First-principles data

formula  symmetry  system  functional  remark  result  expt.
Al3BN2P2  P3m1  -  DFT (r2SCAN)  -  lowest optical phonon at the zone centre (negative if imaginary) 98.14 cm⁻¹  -
ThPdAl  P-62m  -  DFT (r2SCAN)  -  bulk modulus 111 GPa  -
K3SiSe3  C2/m  -  r2SCAN+rVV10  -  bulk over shear modulus 1.65; longitudinal sound speed 3.68 km/s; transverse sound speed 2.13 km/s; mean sound speed 2.36 km/s; Debye temperature 226 K; minimum lattice thermal conductivity 0.46 W/(m K)  -
β-cristobalite SiO2  I-42d  biaxially strained by +4.5% in the (110) plane  hybrid DFT (HSE06)  -  calculated smallest direct gap 7.141 eV; energy relative to the unstrained cell 17.15 meV/atom; mean in-plane stress, positive in tension 3.861 GPa  unstrained SiO2 (P42/mnm): optical gap = 8.75 eV (single crystal, 290 K, optical absorption threshold)
LiHo3Ge2O8F2  C2/c  -  hybrid DFT (HSE06)  4f levels left out  calculated band gap 6.18 eV  -
Sc3Hf2Co2Pd4In2Sb3  I-4m2  -  r2SCAN+rVV10  -  largest atomic moment 1.58 μB; magnetisation 0.00 T; size of the spin polarisation at Fermi level 0.00 %; lead of parallel spins over the best other order -8 meV per magnetic atom  -
crystalline HfNbN2 gate electrode on amorphous Al2O3, interfacial oxygen 2 nm⁻²  -  -  DFT (r2SCAN)  a learned potential made the glass  work function of the parted electrode 4.848 eV; unrelaxed work of separation 3.730 J/m²  -
In0.75Ga1.25O3  R-3c  random alloy  hybrid DFT (HSE06)  -  calculated band gap 3.53 eV  -
Zr3Pd4Ge4  Immm  -  DFT (r2SCAN)  -  mean interband ε2 from 800 to 2500 nm 33  -
LiMg3Pb2  Ibam  -  DFT (r2SCAN)  -  net moment 0.00 μB per atom  -
LaScSi  I4/mmm  (001) facet  DFT (r2SCAN)  -  work function 2.28 eV  -
η′-Cu6Sn5(110)/orthorhombic Ru5Si3(010) stack  -  -  r2SCAN+rVV10  -  work of separation 3.06 J/m²; shortest distance across 2.41 Å; contact potential -0.24 eV  -
amorphous HfLuAlOxNy (Hf:Lu:Al = 83:12:5, O:N = 50:50)  -  -  r2SCAN+rVV10  a learned potential made the glass  mean Born charge (Al) 2.82 e; mean Born charge (Hf) 4.80 e; mean Born charge (Lu) 3.74 e; mean Born charge (N) -3.30 e; mean Born charge (O) -2.70 e  -
C6H8Ag5N3O11S2  C2/m  -  r2SCAN+rVV10  -  electron density of states mass 8.3 m_e; effective density of conduction states at 300 K 6e+20 per cm³; distance to the next conduction band 0.02 eV; hole mass 4.0 m_e; hole density of states mass 5.6 m_e; effective density of valence states at 300 K 3.3e+20 per cm³  -
HfZr4C4P  I4/mmm  -  N12  -  energy of formation -0.87 eV per atom  -
CuCdAlTe3  Cm  -  r2SCAN+SOC  The undoped crystal's own electrons and holes change the coefficient by 10 μV/K or more up to 10¹⁸ per cm³ at 900 K, and the second set's often at heavier doping and lower temperature too. Those values hang on the gap, and on giving electrons and holes the same relaxation time. r2SCAN usually makes a gap too narrow. HSE06 gives these bands a gap of 1.36 eV  undoped conductivity over relaxation time (600 K) 0.00041 ×10¹⁸ per Ω m s; undoped conductivity over relaxation time (900 K) 0.017 ×10¹⁸ per Ω m s  -